Computed values

formula; symmetry; system; method; mean atomic volume [A^3/atom]; measured
ScInS2; R-3m; -; PET-OMAD-S (machine-learned potential); 21.6; -
tetragonal Bi2NiRuTi2; No. 122; (001) biaxial strain, ε = +0.8%; HSE; 19.2; -
cubic Ru; No. 225; -; PET-OMAD-S (machine-learned potential); 13.4; Ru (P63/mmc): volume 13.57 Å³/atom (diffraction)
cubic InAuZr; No. 216; (111) biaxial strain, ε = -0.75%; GGA-PBEsol; 21.8; -
orthorhombic NiPt; No. 59; -; GGA-PBEsol; 12.9; -
triclinic NaLaS2O8; No. 2; -; r²SCAN; 12.6; volume 12.27 Å³/atom (diffraction)
orthorhombic Cd4ZnSSe4; No. 44; -; PET-MAD-S 1.6 (machine-learned potential); 26.8; -
MgAg12Al6; R-3; -; r²SCAN; 16.6; -
rhombohedral Co3Cu3S8; No. 166; -; r²SCAN; 15.3; -
hexagonal WV3S6; No. 182; -; r²SCAN; 16.2; -
6R-CaGe2; No. 166; -; r²SCAN; 23.4; -
Ga2O3; R-3; -; GGA-PBEsol; 10.2; Ga2O3 (C2/m): volume 10.44 Å³/atom (273 K, diffraction)
orthorhombic Al2CoY; No. 63; uniaxial strain ∥ [100]: +1.5%; r²SCAN; 17.7; -
monoclinic Bi2Ag2CuFr3; No. 12; -; HSE; 40.8; -
hexagonal LiLaO2; No. 194; -; r²SCAN; 17.9; -
monoclinic ordered TiGe0.4Si0.6; No. 10; at 4.5 gigapascals; GGA-PBEsol; 14.1; -